Computed values

- monoclinic Fr<sub>2</sub>PuO<sub>2</sub>Cl<sub>4</sub> [C2/m]: r²SCAN+rVV10 net spin moment 0.22 Bohr magnetons per atom
- monoclinic K<sub>3</sub>Cr<sub>2</sub>VSe<sub>6</sub> [C2/m]: DFT (r2SCAN) net spin moment 0.67 Bohr magnetons per atom
- monoclinic SbAsSe<sub>3</sub> [P2<sub>1</sub>/c]: HSE06+D3 net spin moment 0.00 Bohr magnetons per atom
- hexagonal NiCu [P-6m2], on the lattice of PdCu: DFT (LDA) net spin moment 0.10 Bohr magnetons per atom
- trigonal Ti<sub>8</sub>TaTlSi<sub>2</sub>C<sub>6</sub> [P-3m1]: DFT (r2SCAN) net spin moment 0.00 Bohr magnetons per atom
- tetragonal ScMo [P4/nmm]: DFT (r2SCAN) net spin moment 0.00 Bohr magnetons per atom
- LaCoNb2O7Cl [P4/mmm]: DFT (r2SCAN) net spin moment 0.25 Bohr magnetons per atom
- La4FeSb2S10 [Pbcm]: revPBE+D3 (remark: in its own antiferromagnetic order) net spin moment 0.00 Bohr magnetons per atom
- tetragonal FeCu<sub>12</sub>In<sub>3</sub> [P4/mmm], +3% uniaxial strain along [100]: HSE12s net spin moment 0.21 Bohr magnetons per atom
- filled skutterudite CeRu4Sb12: HSEsol net spin moment 0.04 Bohr magnetons per atom
- tetragonal Fe<sub>4</sub>IrIn<sub>5</sub> [P4/mmm]: PBEsol+SOC net spin moment 0.79 Bohr magnetons per atom
- tetragonal Hf<sub>10</sub>CrSb<sub>5</sub> [I422]: DFT (r2SCAN) net spin moment 0.00 Bohr magnetons per atom
- 4Hb-tantalum disulphide: r²SCAN+rVV10 (remark: the magnetic order is undecided) net spin moment 0.00 Bohr magnetons per atom
- BaLa3 [R-3m]: DFT (r2SCAN) net spin moment 0.00 Bohr magnetons per atom
- WMoNiP3 [C2/m]: DFT (r2SCAN) net spin moment 0.00 Bohr magnetons per atom
- tetragonal Fe2B [I4/mcm]: DFT (r2SCAN) net spin moment 1.55 Bohr magnetons per atom [lab value: saturation moment per atom = 1.27 μB (extrapolated to 0 K)]
- monoclinic YbYGe<sub>2</sub>O<sub>7</sub> [C2]: DFT (r2SCAN) net spin moment 0.09 Bohr magnetons per atom
- triclinic ordered Ge<sub>0.4375</sub>Si<sub>0.5625</sub> [P1]: DFT (r2SCAN) net spin moment 0.00 Bohr magnetons per atom
- hexagonal La<sub>3</sub>ZnZrSe<sub>7</sub> [P6<sub>3</sub>]: DFT (r2SCAN) net spin moment 0.00 Bohr magnetons per atom
- cubic Cu<sub>2</sub>MnIn [Fm-3m]: DFT (r2SCAN) net spin moment 1.00 Bohr magnetons per atom [lab value: saturation moment per atom = 1 μB (moment per Mn)]
- tetragonal FeCoRh<sub>2</sub> [I-4m2]: DFT (r2SCAN) net spin moment 1.71 Bohr magnetons per atom
- pyrochlore yttrium hafnate: hybrid DFT (HSE06) net spin moment 0.00 Bohr magnetons per atom
- tetragonal CoGeON [P4/mmm]: DFT (r2SCAN) net spin moment 0.00 Bohr magnetons per atom
- cubic Cs<sub>2</sub>LiCeAt<sub>6</sub> [Fm-3m]: r²SCAN+rVV10 net spin moment 0.10 Bohr magnetons per atom